First-principles data

| compound | space group | method | remark | formation energy per atom [eV atom⁻¹] | expt. |
|---|---|---|---|---|---|
| Hf2Zr2Al3 | P6/mmm, #191 | r²SCAN | - | -0.49 | - |
| PdTiO2 | Pmma | r2SCAN+U+rVV10 | - | -2.37 | - |
| SrGaTaO5 | C2/c, #15 | r²SCAN | - | -2.95 | - |
| Pt2RhS4 | Imma, #74 | r²SCAN | - | -0.46 | - |
| rutile SnO2 | P42/mnm | r²SCAN | - | -1.86 | formation enthalpy -138.8 kcal/mol (rutile) |
| Cs5AuCl4 | C2/m, #12 | revTPSS | doubtful: it includes the strain energy of another functional's geometry | -1.62 | - |
| Li2OsRuF12 | C2, #5 | SevenNet-0 (machine-learned potential) | - | -2.04 | - |
| Cd3Pb4S3Se4 | R3m, #160 | LDA | doubtful: it includes the strain energy of another functional's geometry | -0.60 | - |
| Ag3TcBr2F6 | C2/m, #12 | r²SCAN | - | -1.55 | - |
| sphalerite ZnTe | - | PBE0 | - | -0.63 | formation enthalpy -0.609 eV/atom (298 K) |
| ScBi5Ga2O2 | I4/mmm, #139 | rev-vdW-DF2 | doubtful: it includes the strain energy of another functional's geometry | -0.46 | - |
| Tl3Mn2Br3Cl4 | Immm, #71 | r2SCAN+U+rVV10 | - | -1.25 | - |
| NiAlP | F-43m, #216 | RPA@r2SCAN | - | -0.50 | - |
| Zr5Pb3 | P6_3/mcm, #193 | LAK | - | -0.25 | formation enthalpy -404 kJ/mol (by direct synthesis calorimetry) |
| Sr6Ca6SnSi5 | P-6, #174 | vdW-DF-C09 | doubtful: it includes the strain energy of another functional's geometry | -0.58 | - |
| RbAgS3 | C2/c | r2SCAN+rVV10 | - | -0.50 | - |